Simulation summary

* Li2ZrF6 in C2/c, electrons: HSE06 with spin–orbit coupling (remark: The electrons are so heavy that they may hop rather than move in bands, which the calculation assumes) Seebeck coefficient α for a doping density of 1e+18/cm³ at 900 K -829 μV/K, Seebeck coefficient α for a doping density of 1e+19/cm³ at 900 K -631 μV/K, Seebeck coefficient α for a doping density of 1e+20/cm³ at 900 K -432 μV/K, Seebeck coefficient α for a doping density of 1e+21/cm³ at 900 K -230 μV/K
* Zn₂(TeO₃)Br₂ in Pccn, No. 56, vacancy-mediated Br self-diffusion, ion charge: -1, path: the easiest: r2SCAN+rVV10 on a learned potential's paths migration barrier Em 0.73 eV
* Sr₃PbF₈ in I4/mmm, No. 139: DFT (r2SCAN) energy offset between the first and second valence bands 1.59 eV
* YbPdTl in P31m, No. 157: DFT (r2SCAN) (remark: doubtful) electronic density of states near the Fermi level (within about 0.4 eV) 3.746 states/eV per atom
* Pd₂Pt₅Ag in Pbam, No. 55: DFT (r2SCAN) Pd 4d PDOS per atom integrated over occupied states 9.2, centroid of the occupied Pd 4d PDOS (EF = 0) -2.71 eV, Pt 5d PDOS per atom integrated over occupied states 9.0, centroid of the occupied Pt 5d PDOS (EF = 0) -3.06 eV, Ag 4d PDOS per atom integrated over occupied states 9.8, centroid of the occupied Ag 4d PDOS (EF = 0) -4.32 eV
* Ni2Pt3 in R-3m: DFT (r2SCAN) shear modulus 95.0 GPa, tensile modulus 251 GPa, Poisson's ratio ν 0.32, mass per unit volume 16.9 g/cm3, K 230 GPa, universal anisotropic index 0.57
* ScInHfS₅ in Cm, No. 8: r2SCAN+rVV10 volume 22.5 A^3/atom
* LaBi₃Cr₄O₁₂ in Pm, No. 6: r2SCAN+U ⟨V_Bader⟩(La) 16.9 Å3, ⟨V_Bader⟩(Bi) 16.3 Å3, ⟨V_Bader⟩(Cr) 7.5 Å3, ⟨V_Bader⟩(O) 11.5 Å3
* Sr₃Mo₂N₆ in Imm2, No. 44, conduction-band electrons: r2SCAN with spin–orbit coupling Seebeck coefficient α for a doping density of 1e+18/cm³ at 900 K -646 μV/K, Seebeck coefficient α for a doping density of 1e+19/cm³ at 900 K -449 μV/K, Seebeck coefficient α for a doping density of 1e+20/cm³ at 900 K -255 μV/K, Seebeck coefficient α for a doping density of 1e+21/cm³ at 900 K -86 μV/K
* HoCrBr₆ in C2, No. 5: r2SCAN+U+rVV10 hole effective mass at 2° from [101] 1.2 m0, effective hole mass parallel to b 3.9 m0, hole effective mass along [101̄] 22 m0
* In₅NP₂As₂ in R3m, No. 160, at 1 gigapascals: DFT-PBEsol wavenumber of the lowest-lying optical phonon at the Brillouin zone centre (negative if imaginary) 30.05 cm⁻¹
* germanium tetrafluoride in I4̄3m, No. 217: rev-vdW-DF2 (remark: doubtful: two programs disagree under rev-vdW-DF2) volume 15.8 A^3/atom; vs expt.: volume = 16.50 Å³/atom (diffraction)
* Li4U3NpS8 in R-3m: DFT (r2SCAN) local magnetic moment on U 2.47 μB, local magnetic moment on Np 3.63 μB
* KNaPrNbO₅ in P4/nmm, No. 129: DFT (r2SCAN) Raman shift of the strongest line 121 cm⁻¹, Tr(ε∞)/3 3.37
* Cd₃HgZnS₅ in R3m, No. 160, (112̄0) surface, 4.1-Å-thick slab: r2SCAN+D3(BJ)-ATM surface energy σ 0.42 J/m2
* alpha-Sr2V2O7 in P-1: DFT (r2SCAN) elastic stiffness constant C44 23.7 GPa, elastic stiffness constant C55 23.3 GPa, elastic stiffness constant C66 14.8 GPa, elastic stiffness constant C14 -7.3 GPa, elastic stiffness constant C15 3.6 GPa, elastic stiffness constant C16 1.5 GPa
* Pb2CdO2ICl in Cm: r2SCAN shifted to the HSE06 gap with spin–orbit coupling long-wavelength refractive index 2.30, clamped-ion dielectric permittivity ε(∞) 5.30, n at 589 nm 2.44, optical birefringence (λ → ∞) 0.123, birefringence at 589 nm 0.169, V-number 12
* Sc₄PdAu₂Zn in R3̄m, No. 166: DFT (r2SCAN) elastic stiffness constant C11 171 GPa, elastic stiffness constant C12 83.6 GPa, elastic stiffness constant C13 70.2 GPa, elastic stiffness constant C33 181 GPa, elastic stiffness constant C44 37.3 GPa, elastic stiffness constant C14 -10.3 GPa
* CdSe(110) [F4̄3m] on HfO₂(100) [P4₂/nmc]: r2SCAN+rVV10 work per unit area to separate the interface into two free surfaces 0.726 J/m2, minimum interfacial distance 2.16 Å, dipole-induced potential shift at the interface 0.936 eV
* ScZn3P3 in P63/mmc: DFT (r2SCAN) ⟨V_Bader⟩(Sc) 10.9 Å3, ⟨V_Bader⟩(Zn) 14.0 Å3, ⟨V_Bader⟩(P) 25.0 Å3
* TiCoNiPt in Pmmm: DFT (r2SCAN) volume 12.7 A^3/atom
* La4Ag2PbGa in R-3m, +3.6% uniaxial strain along [11-20]: DFT (r2SCAN) electronic density of states near the Fermi level (within about 0.2 eV) 0.936 states/eV per atom, strain energy 4.053 meV per atom, σ (uniaxial, tension positive) 1.350 GPa
* SrCaO₂ in P4/mmm, No. 123, free holes: HSE06 with spin–orbit coupling Seebeck coefficient α for a doping density of 1e+18/cm³ at 600 K 817 μV/K, Seebeck coefficient α for a doping density of 1e+19/cm³ at 600 K 619 μV/K, Seebeck coefficient α for a doping density of 1e+20/cm³ at 600 K 423 μV/K, Seebeck coefficient α for a doping density of 1e+21/cm³ at 600 K 240 μV/K
* SbTe in P3̄m1, No. 164: HSE06 with spin-orbit coupling bandgap calculated using HSE06 with SOC 0.00 eV, signed inversion gap at the HSE06 level (positive if normal, negative if inverted) -0.34 eV, HSE06 topologically non-trivial gap 0.00 eV
* Cs2CrCl4F2 in C2/m: r2SCAN+U+rVV10 convex hull distance ΔE_hull 84 meV per atom, mass per unit volume 3.63 g/cm3
* Ti₆O(0001) [P3̄1c] on a BN(0001) [P6₃/mmc] substrate: r2SCAN+rVV10 with HSE06 band edges (remark: this method failed a lab check: a barrier's change between two metals on one substrate) Ec − EF at the interface 2.08 eV, EF − Ev at the interface 3.44 eV
* amorphous Si₁₆Te₈₄ (at.%): r2SCAN+D3 (remark: a learned potential made the glass) formation energy per atom 0.064 eV per atom
* Y2SiO4(CO3) in P-1, (010) surface, ending in O (out of OC) over C (out of OC) and O, from the bulk band edges: hybrid DFT (HSE06) surface electron affinity 1.96 eV
* fluorite-type platinum dialuminide: SCAN volume 16.8 A^3/atom; vs expt.: volume = 17.20 Å³/atom (diffraction)
* dicesium disulfide in Immm, No. 71, free holes: HSE06 with spin–orbit coupling Seebeck coefficient α for a doping density of 1e+18/cm³ at 300 K 549 μV/K, Seebeck coefficient α for a doping density of 1e+19/cm³ at 300 K 352 μV/K, Seebeck coefficient α for a doping density of 1e+20/cm³ at 300 K 169 μV/K, Seebeck coefficient α for a doping density of 1e+21/cm³ at 300 K 54 μV/K
* TlSnI3 in R-3: DFT (r2SCAN) volume 46.2 A^3/atom
* C₁₄H₈N₂O₆U in P1̄, No. 2: r2SCAN+rVV10 average Bader charge of N -0.51 e, average Bader charge of H 0.09 e, average Bader charge of U 3.10 e, average Bader charge of C 0.28 e, average Bader charge of O -1.13 e